Computed values

According to r2SCAN+rVV10, tetragonal Ag₂CuAsSe₄ (space group I-4, No. 82) has a nearest neighbours (Cu–Se) of 2.37 Å, a nearest neighbours (As–Se) of 2.39 Å and a nearest neighbours (Ag–Se) of 2.61 Å. At the HSE06 hybrid DFT level, hexagonal YRu₃AlBi (space group P-6m2, No. 187) (remark: doubtful) shows an energy of formation of -0.22 eV/atom. At the PET-MAD level, a (10-12)-oriented trigonal YMgNi₂Ge₂ surface (space group P-3m1, No. 164) shows an adsorption energy of whole NH3 by a learned potential, which relaxed the structures of -1.06 eV. At the r2SCAN+rVV10 level, rhombohedral EuCd₂I₆ (space group R-3m, No. 166) shows a mean electron mass of 0.69 m_e. At the r2SCAN meta-GGA level, a neutral vacant Sb site (VSb) in monoclinic Ti₈MoC₆Sb₂ (space group Cm, No. 8) shows a change of the net moment by a vacancy of -0.91 μB. According to r2SCAN meta-GGA, Ta2NiP (space group Amm2) has a mean interband ε2 from 800 to 2500 nm of 30. At the r2SCAN meta-GGA level, hexagonal La₇Rh₅In₆Ge₃ (space group P-6, No. 174) shows a mean Bader basin volume (La) of 23.1 Å³, a mean Bader basin volume (Rh) of 23.7 Å³, a mean Bader basin volume (In) of 26.1 Å³ and a mean Bader basin volume (Ge) of 23.7 Å³. At the DFT-LDA level, a (101)-oriented tetragonal Sc₃Ir₂Zn surface (space group P4/mmm, No. 123) (12.1 Å film) shows a calculated band gap of 0.00 eV. In the lab, Sb2AsS2 (C2/m) at ambient pressure shows a volume of 24.04 Å³/atom (diffraction). At the HSE06+D3(BJ) level, monoclinic Sb₂AsS₂ (space group C2/m, No. 12) (at 3 GPa) shows a volume of 21.2 Å³/atom. At the r2SCAN meta-GGA level, orthorhombic Nb₁₂Ga₃Sn (space group Pmmm, No. 47) shows a states at the Fermi level per eV per atom of its element (Nb 4d) of 1.50, a states at the Fermi level per eV per atom of its element (Ga 4s) of 0.044, a states at the Fermi level per eV per atom of its element (Ga 4p) of 0.42, a states at the Fermi level per eV per atom of its element (Sn 5s) of 0.028 and a states at the Fermi level per eV per atom of its element (Sn 5p) of 0.41. According to r2SCAN meta-GGA, a (110)-oriented tetragonal HgCd₂ surface (space group I4/mmm, No. 139) has a work function of 3.91 eV. According to r2SCAN with HSE06 band edges, the CdS(10-10)/TiAl interface (remark: this method failed a lab check: a barrier's change between two contacts on one III–V crystal; this method failed a lab check: a barrier's change between two nitrides or other such compounds on Si or Ge) has an electron barrier of 0.05 eV and a hole barrier of 2.11 eV. At the r2SCAN+U shifted to the HSE06 gap level, tetragonal NiCoMnF₆ (space group P4₂nm, No. 102) shows an onset of direct absorption at 1 per μm of 5.15 eV, a calculated onset above band gap of 0.29 eV, an onset of direct absorption at 10 per μm of 5.29 eV, a direct absorption at 589 nm of 0.00 per μm and an efficiency of an ideal solar cell 0.5 μm thick by direct absorption of 0.0 %. According to r2SCAN meta-GGA, orthorhombic Y₄Ru₃Rh (space group Pmmm, No. 47) has a states at the Fermi level of 0.56 per eV per atom. According to r2SCAN meta-GGA, I migration by the vacancy mechanism in KI (rock-salt, charge +1) has a migration barrier (one hop, over the shortest distance, 5.02 Å) of 0.67 eV. At the r2SCAN+U level, rhombohedral BiMgCo₃O₈ (space group R-3m, No. 166) (at 600 K) shows a cubic forces at classical thermal displacements percent of harmonic of 18, a four phonon percent of heat carrying phonons scattering of 6 and a tunnelling percent of conductivity of 3. According to r2SCAN+rVV10, a film of tetragonal Pd₄Se(001) on hexagonal AuSn(0001) has a shortest distance across of 2.63 Å. According to r2SCAN meta-GGA, CaPtIn2 (space group Cmcm) has a mean Bader basin volume (Ca) of 14.3 Å³, a mean Bader basin volume (Pt) of 28.0 Å³ and a mean Bader basin volume (In) of 24.2 Å³. At the r2SCAN meta-GGA level, cubic CaPdPtIn (space group F-43m, No. 216) shows a states at Fermi level with spin-orbit coupling of 0.44 per eV per atom. According to r2SCAN+rVV10 with HSE06 band edges, P4/nmm SnO(001) on P2/c YTaO4(001) has a valence offset (film less substrate) of 3.75 eV and a conduction offset (film less substrate) of -1.64 eV. At the r2SCAN meta-GGA level, orthorhombic LaCoIn₄ (space group Pmma, No. 51) shows a quadrupole coupling size (Co) of 11.9 MHz and a highest NQR line (Co) of 2.43 MHz. At the r2SCAN + SOC level, p-type transport in tetragonal DySe₂ (space group P4/nmm, No. 129) (remark: The undoped crystal's own electrons and holes change the coefficient by 10 μV/K or more up to 10²⁰ per cm³ at 300 K, up to 10²¹ at 600 K and up to 10²¹ at 900 K, and the second set's often at heavier doping and lower temperature too. Those values hang on the overlap, and on giving electrons and holes the same relaxation time. r2SCAN can close a real gap) shows a Seebeck coefficient at 300 K (doping 1e+18 per cm³) of 0 μV/K, a Seebeck coefficient at 300 K (doping 1e+19 per cm³) of 0 μV/K, a Seebeck coefficient at 300 K (doping 1e+20 per cm³) of 1 μV/K and a Seebeck coefficient at 300 K (doping 1e+21 per cm³) of -1 μV/K. According to r2SCAN meta-GGA, the (100) surface of CaTi5O11 (space group Pnma) (ending in 2 O over 2 Ti and 3 O, from the bulk band edges) has a surface electron affinity of 3.65 eV. According to r2SCAN+U+rVV10 shifted to the HSE06 gap, triclinic RbTl₂TiCl₆ (space group P-1, No. 2) has a refractive index at 589 nm (at 40° from a) of 1.89, a refractive index at 589 nm (at 8° from c) of 1.90 and a refractive index at 589 nm (at 29° from b) of 1.92.